DFT results

Q: What does BLYP give for GeSiN<sub>2</sub>O (Cm) (+3% (001) biaxial strain)?
A: The computed minimum direct band gap is 2.973 eV.

Task: estimate the rVV10 result for an isolated sheet of SnO (Pmn2<sub>1</sub>) (3L).
Answer: computed minimum direct band gap 2.284 eV
When bulk SnO (P4/nmm) is measured, the smallest direct gap is 2.27 eV.

Task: estimate the DFT-PBEsol result for Ge<sub>6</sub>SSe<sub>2</sub>Te<sub>3</sub> (C2/m) (remark: doubtful: the gap is so narrow that the bands may be crossed or inverted).
Answer: computed minimum direct band gap 0.067 eV

Task: estimate the DFT-PBEsol result for RbYS<sub>2</sub> (R-3m) (+1.6% biaxial (0001) strain at constant perpendicular cell length).
Answer: computed minimum direct band gap 2.858 eV

Q: What does DFT-PBEsol give for CsSnP (P4/nmm)?
A: The computed minimum direct band gap is 0.931 eV.

Q: What does hybrid DFT (HSE06) give for La<sub>2</sub>ScTaO<sub>7</sub> (Cmmm)?
A: The computed minimum direct band gap is 4.280 eV.

Task: estimate the DFT-PBEsol result for ZnSiN<sub>2</sub> (P3m1) (-1.2% (0001) biaxial strain).
Answer: computed minimum direct band gap 0.709 eV

Q: What does hybrid DFT (HSE06) give for Ga<sub>2</sub>AlN<sub>3</sub> (I-4m2) (+0.5% (001) biaxial strain)?
A: The computed minimum direct band gap is 3.749 eV.
Measurements on Ga2AlN3 (alloy, P63mc) find a band gap of 4.09 eV (film, photoluminescence peak).

Q: What does hybrid DFT (HSE06) give for CdPbTe<sub>2</sub> (P-4m2)?
A: The computed minimum direct band gap is 1.705 eV.

Task: estimate the HSE06@PBE result for zinc-blende CdSe (F-43m) (+0.8% (001) biaxial strain).
Answer: computed minimum direct band gap 1.321 eV
When unstrained CdSe (sphalerite, F-43m) is measured, the band gap is 1.7 eV (300 K, direct).

Task: estimate the DFT (LDA) result for CdZn<sub>4</sub>S<sub>5</sub> (R3m) (+1% axial strain in the [0001] direction).
Answer: computed minimum direct band gap 1.557 eV
In the lab, CdZn4S5 (alloy, F-43m) shows a band gap of 3.25 eV (film, 190 nm, optical absorption).

Q: What does HSE06@PBE give for GeSiO4 (P21/c) (+2% uniaxial strain along [001])?
A: The computed minimum direct band gap is 4.468 eV.

Q: What does HSE06@PBE give for zinc-blende ZnS (F-43m) (+1.5% axial strain in the [111] direction)?
A: The computed minimum direct band gap is 3.330 eV.
In experiments on unstrained ZnS (sphalerite, F-43m), the band gap is 3.6 eV (at Γ).

Task: estimate the GW (G0W0@PBEsol) result for BeO (P4<sub>2</sub>/mnm).
Answer: computed minimum direct band gap 9.986 eV
Measurements on BeO (wurtzite, P63mc) find a band gap of 10.6 eV.

Q: What does PBE+D3(BJ) give for B2 RbCl (in the CsCl lattice)?
A: The computed minimum direct band gap is 4.456 eV.
Measurements on unstrained RbCl (NaCl type, Fm-3m) find a band gap of 8.2 eV.

Task: estimate the WC result for Al<sub>2</sub>AsSb (P-4m2).
Answer: computed minimum direct band gap 0.591 eV